DFT results

| formula | space group | system | method | remark | result | measured |
|---|---|---|---|---|---|---|
| SnHfSe$_4$ | I$\bar{4}$, tetragonal | - | PET-OMAD-S (machine-learned potential) | without LO-TO splitting | highest-frequency Γ mode without LO–TO splitting 237 cm^-1 | - |
| NiCoO2 | R-3m | - | r²SCAN+U | - | shear modulus 93 GPa; Young's modulus of elasticity 242 GPa | - |
| Ta$_2$AsTe$_2$ | R$\bar{3}$m, rhombohedral | - | r²SCAN+rVV10 | - | enthalpy of formation -0.5 eV per atom | - |
| strontium aluminosilicate | C2/c, monoclinic | - | r²SCAN+rVV10 | - | enthalpy of formation -3.3 eV per atom | - |
| Fe$_2$NaF$_6$ | P312, trigonal | double counting: following, kelvin: 600 | PBEsol+DMFT at 600 K | - | magnetic-ion character at the poorer band edge in DMFT, set to 0 if gapless or if a wide band determines the gap 96 % | - |
| GaEuHF$_4$ | P4/nmm, tetragonal | - | r²SCAN+rVV10 | - | enthalpy of formation -2.8 eV per atom | - |
| CaMnN2 | R-3m | - | PBE | - | theoretical bandgap 0.1 eV | - |
| zinc selenide | Fm$\bar{3}$m, cubic | - | PBE | - | theoretical bandgap 0.0 eV | ZnSe (F-43m): band gap 2.69 eV |
| K2SbAsSe4 | C2 | - | the Bethe-Salpeter equation (on r²SCAN's bands) | - | lowest singlet exciton binding energy from the Bethe–Salpeter equation 0.242 eV; energy of the first bright exciton relative to the lowest singlet exciton 34 meV; energy of the first non-dark singlet exciton relative to the lowest singlet 0.000 meV; total oscillator strength per unit volume of the lowest-energy bright exciton 0.41 per nm³; first bright exciton's oscillator strength in its most strongly absorbed polarisation 1.2 per nm³; exciton singlet–triplet splitting 103.2 meV | - |
| Ge: germanium with 2 C and 1 P added, and 4 Ge removed, in charge state +1, structure bd302f | - | - | r2SCAN | - | energy change from the start -0.66 eV | - |
| Pt$_4$Pd$_3$Ir$_3$H$_2$ | R$\bar{3}$m, rhombohedral | - | r2SCAN | - | photon-energy span of the hyperbolic band 0.00 eV; CIELAB chroma 3; L* 89; a* (redness/greenness) 1; b* 3; minimum plasma frequency over polarization directions 4.29 eV | - |
| Mg3In2N4 | P-3m1 | - | r2SCAN | - | theoretical bandgap 0.6 eV | - |
| L10 iron palladium | - | double counting: fixed, kelvin: 600 | PBEsol+DMFT at 600 K with a fixed double counting, paramagnetic | - | paramagnetic DMFT band gap 0.0 eV; largest long-lived local moment along one axis in paramagnetic DMFT 2.8 μ_B; largest single-axis instantaneous local moment from dynamical mean-field theory 2.93 μ_B | - |
| Ga$_2$OsLi$_2$ | R$\bar{3}$m, rhombohedral | - | r2SCAN | - | theoretical bandgap 0.0 eV | - |
| 3C-aluminum nitride | - | - | PBEsol | - | mass density 3.247 g/cc; mean nearest-neighbour (NN) spacing 1.895 Å; unit-cell edge length a 4.377 Å; average nearest-neighbor distance at the 4-coordinate N site 1.895 Å | a = 4.38 Å (zincblende, metastable polytype); AlN (wurtzite, P63mc): density 3.26 g/cm³ (300 K) |
| rutile titanium dioxide | - | - | PBEsol | - | average ε$_∞$ 7.957; static refractive index n(0) averaged over directions 2.821 | electronic permittivity 7.3 (rutile, square of refractive index), refractive index 2.616 (rutile, at 589 nm, lower of two principal indices) |
| V$_3$K$_5$F$_{20}$ | P$\bar{1}$, triclinic | - | r²SCAN+rVV10 | - | mass density 3.12 g/cc; decomposition energy (negative if stable) 28 meV atom⁻¹; cohesive energy 4.40 eV per atom | - |
| MnNaGeO$_4$ | Pnma, orthorhombic | - | r²SCAN+U+rVV10 | the magnetic order is undecided | magnetic moment per atom 0.6 μB/atom | - |
| HfAs$_2$Se$_2$ | R$\bar{3}$m, rhombohedral | - | r²SCAN+D4 | - | mass density 6.48 g/cc; decomposition energy (negative if stable) 10 meV atom⁻¹; electronic density of states at the Fermi level N(E$_F$) 0.15 per eV per atom | - |
| Ti$_2$BiKO$_6$ | R3, rhombohedral | - | HSE06 | - | theoretical bandgap 4.2 eV | K0.5Bi0.5TiO3 (alloy, P4mm): optical gap 3.01 eV (ceramic, direct-gap Tauc plot, UV-visible Tauc plot) |
| scheelite-type zirconium silicate | - | - | r2SCAN | - | volume 10 Å^3/atom | volume 9.81 Å³/atom (diffraction) |
| Ag$_5$Y | P6/mmm, hexagonal | - | r2SCAN | - | volume 20 Å^3/atom | - |
| MgZnSSe | R3m | - | PET-OMAD-S (machine-learned potential) | - | volume 22 Å^3/atom | - |
| Mn$_3$NiO$_8$ | R$\bar{3}$m, rhombohedral | - | r²SCAN+U | - | max. atomic moment 2.69 μ_B; magnetisation μ$_{0M}$ 0.00 T; energetic preference for ferromagnetism over the lowest-lying alternative ordering -3 meV per magnetic atom | - |
| Hf$_5$Si$_3$ | P6$_3$/mcm, hexagonal | $\mathrm{Nb_{Hf}}$ (15-fold site), 10% Nb | r2SCAN | - | near-Fermi-level density of states (DOS, window half-width ≈ 0.4 eV) 0.524 states/eV per atom | - |
| TiZrVC2 | R3m | - | PBEsol | - | frequency of the lowest Γ-point optical mode (negative values denote imaginary frequencies) 147.4 cm^-1; basal-plane resistivity due to electron-phonon scattering at room temperature 22.15 μΩ·cm; phonon-induced electrical resistivity in the c direction at room temperature 41.07 μΩ·cm; electron-phonon coupling parameter 0.396; average distance an electron travels between collisions at room temperature 5.296 nm | - |
| SnSSe | P3m1 | sheet, 1 layer | PET-OMAD-S+D3(BJ) (machine-learned potential) | - | cleavage energy 0.5 J/m2 | - |
| B$_2$AsN | P$\bar{4}$m2, tetragonal | - | rSCAN | - | enthalpy of formation 0.0 eV per atom | - |
| BeIr | Pm$\bar{3}$m, cubic | (210) surface | r2SCAN | - | surface energy per unit area 2.8 J/m2 | - |
| InThLa$_2$ | P4/mmm, tetragonal | - | r2SCAN | - | decomposition energy (negative if stable) 83 meV atom⁻¹; electronic density of states at the Fermi level N(E$_F$) 1.33 per eV per atom | - |
| RbGeAsI6 | R3 | - | r2SCAN | - | magnetic moment per atom 0.0 μB/atom | - |
| Bi$_3$Ba | Pm$\bar{3}$m, cubic | - | r²SCAN+rVV10 | - | photon-energy span of the hyperbolic band 0.00 eV; CIELAB chroma 5; L* 88; a* (redness/greenness) 1; b* 5; minimum plasma frequency over polarization directions 6.28 eV | - |